Simulation summary

When tetragonal barium cobalt silver phosphide (BaCoAgP) (space group P4/nmm) is calculated with r2SCAN with spin–orbit coupling, the orbital moments (spins along c, Co) is 0.009 μB.
When orthorhombic cadmium magnesium selenide (CdMgSe2) (space group Pmmn) is calculated with DFT-HSE06, the calculated band gap is 1.1 eV.
When Sr3SbN (space group P63/mmc) is calculated with r2SCAN with spin–orbit coupling, the r2SCAN gap with the coupling is 1.19 eV. Measurements on Sr3SbN (Pm-3m) find a band gap of 1.15 eV (powder, diffuse reflectance).
We ran r2SCAN+rVV10 on orthorhombic Sr4Sb2S (space group Cmce) and found that its nearest neighbours (Sr–S) is 2.80 Å and its nearest neighbours (Sr–Sb) is 3.26 Å.
When monoclinic Ag3IO6 (space group C2/m) is calculated with DFT-HSE06, the calculated band gap is 0.9 eV.
We ran DFT-r2SCAN on the (001) surface of Li5NBr2 (space group Immm) (ending in Br over 2 Li, from the bulk band edges) and found that its surface ionization energy is 4.8 eV.
When trigonal cesium protactinium vanadium oxide (CsPaV2O8) (space group P-3m1) is calculated with DFT-r2SCAN, the electron density of states mass is 4.3 m_e, the effective density of conduction states at 300 K is 2.2e+20 per cm³, the distance to the next conduction band is 0.00 eV, the hole mass is 3.2 m_e, the hole density of states mass is 9.6 m_e and the effective density of valence states at 300 K is 7.5e+20 per cm³.
We ran r2SCAN+rVV10 with HSE06 band edges on a Se antisite on the Mo site in bulk Janus 2H-MoSeS (optimal growth conditions for forming the defect) (remark: further charges may be stable) and found that its formation energy with Fermi level in mid gap is 3.62 eV.
When Al2SnO4 (space group Ama2) is calculated with DFT-r2SCAN (remark: signs depend on the cell's orientation), the ions' part of the Pockels coefficient (r51) is 3.56 pm/V, the ions' part of the Pockels coefficient (r13) is 2.38 pm/V, the ions' part of the Pockels coefficient (r23) is 2.18 pm/V, the ions' part of the Pockels coefficient (r42) is 0.97 pm/V and the ions' part of the Pockels coefficient (r33) is -0.22 pm/V.
When hexagonal indium niobium sulfide (InNbS2) (space group P-6m2) is calculated with DFT-r2SCAN, the net magnetic moment is 0.0 μB/atom.
We ran DFT-PBEsol on cubic intermetallic LaAgGaIn (space group F-43m) and found that its lowest optical phonon at the zone centre (negative if imaginary) is 96.50 cm⁻¹.
We ran r2SCANh on monoclinic ScBiO3 and found that its calculated band gap is 4.0 eV.
We ran r2SCAN+rVV10 with HSE06 band edges on Mg on Y's site in BaY2Te4 (space group Pnma) (site 4c at 0.06 0.25 0.39) and found that its transition level above valence band (0/-1) is 0.03 eV and its transition level below conduction band (0/-1) is 1.38 eV.
When BaAg6Al4 (space group P-6m2) is calculated with DFT-r2SCAN, the absorption of a small sphere in water (400 to 700 nm) is 22 μm²/μm³ and the absorption of a small sphere in water (700 to 1350 nm) is 3.4 μm²/μm³.
We ran r2SCAN+rVV10 on triclinic (NH4)4(H6TeO6)2(P4O12)·2H2O (space group P-1) and found that its formation energy is -1.2 eV/atom.
When MgTiCo2 (space group Fm-3m) is calculated with DFT-r2SCAN (remark: metallic, and in good metals electrons carry most of the heat), the bulk over shear modulus is 1.52, the longitudinal sound speed is 6.00 km/s, the transverse sound speed is 3.55 km/s, the mean sound speed is 3.93 km/s, the Debye temperature is 495 K and the minimum lattice thermal conductivity is 1.3 W/(m K).
When cubic nickel sulfide (NiS) (space group Fm-3m) is calculated with BLYP, the volume is 14 Å³/atom. Experiment gives NiS (R3m) a volume of 14.02 Å³/atom (diffraction).
When orthorhombic sodium gallium hydride (NaGaH4) (space group Cmcm) is calculated with DFT-r2SCAN, the rms displacement at 298 K (H, a) is 0.265 Å, the rms displacement at 298 K (H, b) is 0.221 Å and the rms displacement at 298 K (H, c) is 0.262 Å.
When trigonal intermetallic YInGa (space group P3m1) is calculated with DFT-HSE06 (remark: doubtful: it relaxed to a cell whose proportions differ from the given one's by over 8%), the calculated band gap is 0.0 eV.
We ran r2SCAN+U on monoclinic Co3SbP4O16 (space group Pm) and found that its field gradient Vzz (Sb) is 11.9 ×10²¹ V/m², its field gradient's asymmetry (Sb) is 0.64, its quadrupole coupling size (Sb) is 156 MHz and its highest NQR line (Sb) is 43.9 MHz.
We ran DFT-r2SCAN on monoclinic intermetallic TiNi4Ir (space group C2/m) and found that its cohesive energy with spin-orbit coupling is 5.20 eV/atom.
We ran r2SCAN with HSE06 band edges on N on Se's site in Ga2SiSe (space group I-42d) (in the growth that favours it most) and found that its formation energy with Fermi level at valence band top (charge 0) is 3.32 eV and its formation energy with Fermi level at valence band top (charge -1) is 3.35 eV.
When orthorhombic calcium bismuth iron oxide (CaBiFeO4) (space group Pbca) is calculated with r2SCAN+U, the net magnetic moment is 0.0 μB/atom.
When orthorhombic scandium aluminum silicide (ScAl2Si) (space group Cmcm) is calculated with AM05, the volume is 17 Å³/atom.